{"compound": "tetragonal F2LiO2V2", "space_group": "I4_1md", "method": "r2SCAN+U", "average volume per atom [Å³/atom]": 11}
{"compound": "tetragonal Cu2Ga2O5Se2Sr3", "space_group": "I4/mmm", "system": "under uniaxial strain of -0.5% in the [100] direction", "method": "SevenNet-l3i5 (machine-learned potential)", "average volume per atom [Å³/atom]": 15}
{"compound": "monoclinic Cu2HgS2SiTe2", "space_group": "C2", "method": "DFT-r2SCAN", "average volume per atom [Å³/atom]": 23}
{"compound": "triclinic C16H11NO2", "space_group": "P-1", "method": "r2SCAN+rVV10", "average volume per atom [Å³/atom]": 10}
{"compound": "tetragonal Ir5P5Ta4", "space_group": "I-4", "system": "pressure: 4 GPa", "method": "DFT-r2SCAN", "average volume per atom [Å³/atom]": 18}
{"compound": "trigonal MgY2Zn6", "space_group": "P-3m1", "method": "DFT-r2SCAN", "average volume per atom [Å³/atom]": 19}
{"compound": "orthorhombic GeInLaSn", "space_group": "Pmmm", "method": "DFT-r2SCAN", "average volume per atom [Å³/atom]": 25}
{"compound": "orthorhombic Al2Cu4NiTi", "space_group": "Pmmm", "method": "SevenNet-0 (machine-learned potential)", "remark": "doubtful: it relaxed to a cell whose proportions differ from the given one's by over 8%", "average volume per atom [Å³/atom]": 13}
{"compound": "triclinic O10Sn3Zn4", "space_group": "P-1", "method": "DFT-r2SCAN", "average volume per atom [Å³/atom]": 11}
{"compound": "Mg0.875Ni0.125S", "space_group": "Fm-3m", "system": "random alloy", "method": "DFT-r2SCAN", "average volume per atom [Å³/atom]": 17}
{"compound": "α-Ti", "space_group": "P6_3/mmc", "experimental value": "volume = 17.66 Å³/atom (diffraction)", "method": "r2SCAN+rVV10", "average volume per atom [Å³/atom]": 17}
{"compound": "AgCuIn4", "space_group": "P4/mmm", "method": "DFT (LDA)", "average volume per atom [Å³/atom]": 21}
{"compound": "trigonal SSe7Ti2V2", "space_group": "P3m1", "method": "rev-vdW-DF2", "average volume per atom [Å³/atom]": 21}
{"compound": "cyclohexasulfur (S)", "system": "under biaxial strain of +1.5% in the (0001) plane", "experimental value": "unstrained S (R-3): volume = 24.10 Å³/atom (diffraction)", "method": "DFT (LDA)", "average volume per atom [Å³/atom]": 21}
{"compound": "trigonal Cl2FFr3", "space_group": "P-3m1", "method": "r2SCAN+rVV10", "average volume per atom [Å³/atom]": 38}
{"compound": "rhombohedral Mg3O8V2", "space_group": "R-3m", "method": "DFT-r2SCAN", "average volume per atom [Å³/atom]": 11}
{"compound": "tetragonal BiLa2Mg", "space_group": "P4/mmm", "method": "r2SCAN+rVV10", "average volume per atom [Å³/atom]": 31}
{"compound": "tetragonal Al3IrPt2", "space_group": "P4/mmm", "method": "DFT-r2SCAN", "average volume per atom [Å³/atom]": 14}
{"compound": "L10 IrNb", "system": "under biaxial strain of -2.4% in the (100) plane", "experimental value": "unstrained IrNb (P4/mmm): volume = 15.66 Å³/atom (diffraction)", "method": "DFT-r2SCAN", "average volume per atom [Å³/atom]": 15}
{"compound": "orthorhombic Co2PtV", "space_group": "Pmmn", "method": "DFT-r2SCAN", "average volume per atom [Å³/atom]": 12}
{"compound": "monoclinic EuTe4Y2", "space_group": "P2/m", "method": "r2SCAN+rVV10", "average volume per atom [Å³/atom]": 35}
{"compound": "HfTeSe", "space_group": "P63mc", "method": "r2SCAN+rVV10", "average volume per atom [Å³/atom]": 29}
{"compound": "trigonal BaBi4NiO36PbSi12Ti", "space_group": "P312", "method": "DFT-r2SCAN", "average volume per atom [Å³/atom]": 13}
{"compound": "monoclinic S2Y", "space_group": "C2/m", "method": "DFT-r2SCAN", "average volume per atom [Å³/atom]": 23}